LaPdCuZn [R3m] was studied in DFT-r2SCAN, where its elastic modulus c11 equals 134 GPa, its elastic modulus c12 equals 63.4 GPa, its elastic modulus c13 equals 55.3 GPa, its elastic modulus c33 equals 111 GPa, its elastic modulus c44 equals 20.5 GPa and its elastic modulus c14 equals 0.6 GPa.
ZrPtAl [P-62m] was studied in DFT-r2SCAN, where its L* value equals 78, its a* value equals 1, its CIELAB yellow-blue coordinate b* equals -2 and its C* (CIELAB color) equals 2.
NaCuCo2Cl6 [C2/c] was studied in r2SCAN+U+rVV10, where its ΔE_hull equals 71 meV atom⁻¹ and its ρ_calc equals 2.97 g/cc.
Tl2Zr3OF12 [R-3m] (absolute temperature 300 K) was studied in DFT-r2SCAN, where its cubic anharmonic force as a percentage of the harmonic force at classical thermal displacements equals 15, its percent of heat-carrying phonon scattering due to four-phonon processes equals 13 and its percentage of lattice thermal conductivity from wave-like tunnelling equals 52.
Within r2SCAN+U, AgCrP2O7 [P21/c] is found to have a m* of holes at 10° from the normal to (100) of 4.6 m_e, a m* of holes at 10° from the c-axis of 7.6 m_e and a hole mass along the b-axis of 14 m_e.
Ca2Cu3P4 [Ibam] was studied in DFT-r2SCAN, where its average Bader volume per Ca atom equals 12.8 Å^3, its average Bader volume per Cu atom equals 13.2 Å^3 and its average Bader volume per P atom equals 21.3 Å^3.
Within DFT-r2SCAN, CsRbPdCl4 [Pmmm] is found to have a softest optical mode frequency at q = 0 (negative if unstable) of 55.96 cm^-1.
AgPa3N4S2 [P-3m1] was studied in DFT-HSE06, where its static k value equals 29.8.
ZrRhSn [P-62c] was studied in DFT-r2SCAN, where its average net Bader charge per Zr atom equals 1.61 e, its average net Bader charge per Rh atom equals -1.48 e and its average net Bader charge per Sn atom equals -0.14 e.
Within r2SCAN+rVV10, Zr2AsSe2 [R-3m] is found to have a bulk elastic modulus of 48 GPa.
a TaO2 (100) contact to SrCl2 (111) was studied in r2SCAN+rVV10 with HSE06 band edges (remark: this method failed a lab check: a barrier's change between two metals on one substrate), where its n-type Schottky barrier height equals 2.34 eV and its p-type Schottky barrier height equals 4.31 eV.
Ni4Pd3Pt2 [C2/m] was studied in r2SCAN + SOC, where its spin-only magnetisation equals 0.54 T.
Within DFT-PBEsol, a vanadium-on-Sn substitution in Ba3Sn2O7 [I4/mmm] (1/4 substitution) is found to have a calculated largest spacing between adjacent energy levels near the Fermi level of 1.887 eV and a calculated E_gap (HOMO-LUMO) of 0.095 eV.
SrLaMnTiO6 [P1] was studied in r2SCAN+U, where its shortest Ti–O distance equals 1.85 Å, its shortest Mn–O distance equals 1.93 Å, its shortest La–O distance equals 2.39 Å and its shortest Sr–O distance equals 2.46 Å.
AlMo4S8 [R3m] was studied in DFT-r2SCAN, where its elastic modulus c11 equals 177 GPa, its elastic modulus c12 equals 64.2 GPa, its elastic modulus c13 equals 54.7 GPa, its elastic modulus c33 equals 183 GPa, its elastic modulus c44 equals 49.0 GPa and its elastic modulus c14 equals 5.0 GPa.
Within DFT-r2SCAN, SrCa2LaCu [P4/mmm] is found to have a L* value of 84, an a* value of -6, a CIELAB yellow-blue coordinate b* of 9 and a C* (CIELAB color) of 10.
Within r2SCAN+rVV10, CuTcBr6 [C2/m] is found to have a ΔE_hull of 33 meV atom⁻¹, an energy of cohesion of 2.94 eV atom⁻¹ and a ρ_calc of 4.95 g/cc.
Ba2SrGa2Si2 [Immm] was studied in DFT-r2SCAN, where its bulk elastic modulus equals 38 GPa.
Within DFT-PBEsol, BaAl5 [P6/mmm] (on the lattice of BaGa5) is found to have a product of resistivity and electron mean free path along the c direction of 25.59 10⁻¹⁶ Ω m².
Sc3RuC4/AlGaAs2 (110) was studied in DFT-r2SCAN, where its specific interfacial energy equals -0.21 J/m².
WNi7 [Fm-3m] was studied in optB88-vdW, where its electronic density of states near the Fermi level (within about 0.2 eV) equals 1.136 states/eV per atom and its largest atomic spin magnetic moment equals 0.000 μB.
BaSnSb2 [Pnma] was studied in r2SCAN+rVV10, where its shear modulus equals 11 GPa and its Young modulus equals 30 GPa.
Within DFT-PBEsol, KRbRuSe2Cl4 [I-4m2] (remark: doubtful: two programs disagree under PBEsol) is found to have a softest optical mode frequency at q = 0 (negative if unstable) of -76.83 cm^-1.
Experiment gives BaAg2S2 (P-3m1) a volume of 23.97 Å³/atom (diffraction). BaAg2S2 [Pnma] was studied in DFT-r2SCAN, where its V/N equals 23.5 Å3/atom.